Computed values

r²SCAN run on BaZn2Sb2 in Pnma finished: atomic volume = 27.9 Å3/atom
r²SCAN run on PdAuIn2 in P-3m1 finished: length of lattice vector a = 4.228 angstrom, cell length c = 5.489 angstrom, calculated density = 10.42 g cm⁻³, nearest-neighbor distance averaged over all atoms = 2.751 angstrom
r²SCAN+rVV10 run on amorphous 50SnO2-30GeO2-20WO3 (mol%) (remark: a learned potential made the glass) finished: average BEC of Ge = 3.53 e, average BEC of O = -1.88 e, average BEC of Sn = 4.12 e, average BEC of W = 5.10 e
r²SCAN+rVV10 with HSE06 band edges run on Ag(111) contact on InTaO4(010) (remark: this method failed a lab check: a barrier's change between two metals on one substrate) finished: n-type SBH = 2.02 eV, p-type SBH = 3.34 eV
WC run on SrCaZrPbO6 in R3 finished: electron effective mass m* = 0.61 m_0
r²SCAN run on CsRbSbF5 in Amm2, -1.6% biaxial strain in the (100) plane finished: wavenumber of the lowest-lying optical phonon at the Brillouin zone centre (negative if imaginary) = 29.88 cm⁻¹, one-third of the trace of the high-frequency dielectric tensor = 2.386, long-wavelength index of refraction (isotropic average) = 1.544
GGA-PBEsol run on CoPd3S4 in P42/m finished: net spin moment = 0.12 μB per atom
r²SCAN + spin-orbit coupling run on Ag2AuAsS4 in I-4, p-type transport (remark: The undoped crystal's own electrons and holes change the coefficient by 10 μV/K or more up to 10¹⁸ per cm³ at 300 K, up to 10¹⁹ at 600 K and up to 10²⁰ at 900 K, and the second set's often at heavier doping and lower temperature too. Those values, of which some even have their sign reversed, hang on the gap, and on giving electrons and holes the same relaxation time. r2SCAN usually makes a gap too narrow. HSE06 gives these bands a gap of 0.83 eV) finished: absolute Seebeck coefficient S(T = 300 K) at doping level N = 1e+18 cm⁻³ = 451 μV/K, absolute Seebeck coefficient S(T = 300 K) at doping level N = 1e+19 cm⁻³ = 367 μV/K, absolute Seebeck coefficient S(T = 300 K) at doping level N = 1e+20 cm⁻³ = 241 μV/K, absolute Seebeck coefficient S(T = 300 K) at doping level N = 1e+21 cm⁻³ = 116 μV/K
r²SCAN+D3(BJ) run on C10H5Cl2NO2 in P-1, at 1 GPa finished: atomic volume = 10.5 Å3/atom [experiment: C10H5Cl2NO2 (P-1) at ambient pressure: volume = 11.82 Å³/atom (173 K, diffraction)]
r²SCAN with HSE06 band edges run on Nb2Pd3Se8 in Pbam, As-on-Se substitution, site 4g at 0.03 0.84 0 finished: (1-/0) acceptor level above the valence band = 0.43 eV, (1-/0) acceptor level below the conduction band = 0.58 eV
r²SCAN+rVV10 run on Li2SrThSe4 in P2/m finished: energy above hull (E_hull) = 62 meV per atom, cohesive energy per atom = 4.64 eV atom⁻¹, calculated density = 5.31 g cm⁻³, E_form (SOC) = -1.844 eV atom⁻¹
r²SCAN+rVV10 run on NaPb2PuBr8 in P-1 finished: m_e* along [1−10] = 4.8 m_0, electron effective mass m_e* at 2° to [110] = 30 m_0